Measured properties

## K2WO8 (R-3c, hexagonal axes, Z = 18, diffraction)
Measured results
unit-cell volume: 2954 Å³

## C9H7Cl2NO (P-1, Z = 2, 183 K, diffraction)
Measured results
unit-cell volume: 444.5 Å³

## Gd2Ni17 (P63/mmc, 38 atoms per cell, diffraction)
Measured results
unit-cell volume: 494.8 Å³

## CaTi4(PO4)6 (NaSiCON type, R-3, hexagonal axes, 105 atoms per cell)
Measured results
unit-cell volume: 1340 Å³

## CaB3H7O9 (P-1, Z = 2, diffraction)
Measured results
unit-cell volume: 349.7 Å³

## Ba3Zr2S7 (n=2 Ruddlesden-Popper, tetragonal, P42/mnm, Z = 4, single crystal, 100 K, single-crystal X-ray diffraction)
Measured results
unit-cell volume: 1271 Å³

## K5SnBi3 (P21/c, 36 atoms per cell, diffraction)
Measured results
unit-cell volume: 1457 Å³

## KH2PO4 (tetragonal, I-42d, Z = 4, 293 K)
Measured results
unit-cell volume: 386.4 Å³